Simulation summary

r2SCAN meta-GGA run on Ir2Lu5 in C2/c finished: volume = 24 Å³ per atom [observed: volume 23.72 Å³/atom (diffraction)]
r²SCAN+rVV10 run on CuInSe2(101) on Ba2ZrO4(110) finished: work of separation = 1.09 J/m², shortest distance across = 2.06 Å, interface dipole = 1.21 eV
r2SCAN meta-GGA run on 8H-zinc monosulfide in P63mc finished: thermal pressure at 300 K (a) = 1.6 MPa/K, thermal pressure at 300 K (b) = 1.6 MPa/K, thermal pressure at 300 K (c) = 1.6 MPa/K
r2SCAN meta-GGA run on BP(001)–ErSb interface finished: interface energy = 1.04 J/m²
HSE06 hybrid DFT run on C17H16O in P21 finished: calculated band gap = 4.1 eV
r²SCAN+U run on O4VZn2 in Imma finished: energy above hull = 20 meV/atom, density = 5.52 g/cm³ [observed: O4VZn2 (Fd-3m): density 5200 kg/m³]
r2SCAN meta-GGA run on Pd3Se4 in Fd-3m finished: shear modulus = 16 GPa, Young's modulus = 46 GPa
DFT-LDA run on ZnCdSb2P2 in Pm, 1 + 1 superlattice finished: volume = 21 Å³ per atom
r2SCAN meta-GGA run on Bi2CuNbO6 in P21/c finished: electrons per atom (filled shells, Nb 4d) = 2.5, band centre from the valence band top (filled shells, Nb 4d) = -5.34 eV, electrons per atom (filled shells, O 2p) = 5.0, band centre from the valence band top (filled shells, O 2p) = -4.20 eV
HSE06 hybrid DFT run on θ-aluminum(III) oxide in C2/m, complex formed by a Ga-for-Al substitution and a Ga-for-Al substitution (remark: some electrons of Ga_Al–Ga_Al(-2) may be the host's own; the host may rearrange around Ga_Al–Ga_Al(-2)) finished: binding energy (positive if they attract) (Fermi level at the conduction band's bottom) = 0.10 eV
r2SCAN meta-GGA run on ZrNb3Ir6 in P21/m finished: field gradient Vzz (Zr) = -2.49 ×10²¹ V/m², field gradient's asymmetry (Zr) = 0.52, quadrupole coupling size (Zr) = 10.6 MHz, highest NQR line (Zr) = 3.04 MHz
HSE06 hybrid DFT run on ordered Hg0.125Zn0.875S in Cm, neutral S-site vacancy (site 3 of 8), 32-atom simulation cell finished: calculated widest gap near the Fermi level = 2.340 eV, calculated gap between filled and empty levels = 2.340 eV
DFT-LDA run on BaSe2Te in P4mm finished: energy of formation = -1.1 eV per atom
rVV10 run on cinnabar-type mercury monoxide, +1.6% strain applied along the [0001] axis finished: lowest optical phonon at the zone centre (negative if imaginary) = 36.01 cm⁻¹
PET-OMat-S (machine-learned potential) run on Pu2InSi in P4/mmm (remark: not the ground state) finished: energy of formation = -0.3 eV per atom
SCAN run on CoW in Pm-3m (remark: not the ground state) finished: net moment = 1.1 μB per atom
r2SCAN meta-GGA run on Cu3NbS2Te2 in Cmm2 finished: bulk modulus = 40 GPa
r²SCAN+rVV10 run on Mg(OTf)2 (MgC2S2O6F6) in R-3 (remark: without LO-TO splitting) finished: top optical phonon = 1248 cm⁻¹
r2SCAN meta-GGA run on CuMgSr2 in Amm2 finished: volume = 34 Å³ per atom
HISS run on Au3Sc4Tl in R-3m, at a pressure of 3 GPa finished: lowest optical phonon at the zone centre (negative if imaginary) = 18.93 cm⁻¹
r²SCAN+rVV10 with HSE06 band edges run on PbZrO3(100)/SnO2(100) heterostructure, coincidence cell 2 finished: valence offset (film less substrate) = 2.42 eV, conduction offset (film less substrate) = 3.10 eV
r2SCAN meta-GGA run on CaMg6Zn6 (10-11) surface in P6/mmm, t_film = 4.2 Å finished: mean distance to the nearest neighbour = 2.756 Å, distance between the film's outermost nuclei = 3.466 Å, shortest distance between two atoms = 2.604 Å
RPBE against the same mixture relaxed again run on MoN6Ti5 in C2/m, compare: mixture finished: energy in RPBE above the mixture of its competing phases = 36 meV per atom
r²SCAN+rVV10 run on K2MnS6Zr2 in C2/m finished: distance to the next valence band of its spin = 0.04 eV